Computed values

1. SrPaUS6 (space group P-31c, No. 163): r2SCAN+rVV10 mean electron effective mass 15.00 electron masses
2. CaSc2O4 (space group Cmcm): r²SCAN strongest infrared line 293 cm-1, strongest infrared line's intensity 2307 km/mol, total infrared intensity 7145 km/mol, highest polar longitudinal frequency 714 cm-1
3. Ni4Pt5 (space group I4/mmm, No. 139): r²SCAN electrons per atom (filled shells, Ni 3d) 8.7, band centre from the Fermi level (filled shells, Ni 3d) -2.15 eV, electrons per atom (filled shells, Pt 5d) 9.0, band centre from the Fermi level (filled shells, Pt 5d) -3.67 eV
4. MnIn2TiO6 (space group R3, No. 146): r2SCAN with spin–orbit coupling magnetic anisotropy constant -0.026 MJ/m³, magnetic anisotropy energy -0.019 meV per magnetic atom, spin magnetisation 0.49 T
5. xenotime-type lutetium arsenate, at 6 GPa: r²SCAN volume 12.1 Å³ per atom [experimental value: LuAsO4 (I41/amd) at ambient pressure: volume 12.53 Å³/atom (diffraction)]
6. Ga2Te3 (space group Imm2): r2SCAN+rVV10 energy above hull 11 meV/atom, cohesive energy 3.09 eV/atom, density 5.54 g/cm³, formation energy with spin-orbit coupling -0.364 eV/atom [experimental value: Ga2Te3 (F-43m): cohesive energy 3.04 eV per atom (heats of formation); Ga2Te3 (sphalerite, F-43m): density 5.75 g/cm³; Ga2Te3 (α, F-43m): formation enthalpy -239 kJ/mol]
7. AgAlGeO4 (space group I-4, No. 82): r²SCAN percent change of axes for 1 percent of volume (a) 0.30, percent change of axes for 1 percent of volume (c) 0.41
8. SbGa2NAs2 (space group Imm2, No. 44): vdW-DF2 (remark: doubtful: it includes the strain energy of another functional's geometry) formation energy 0.20 eV per atom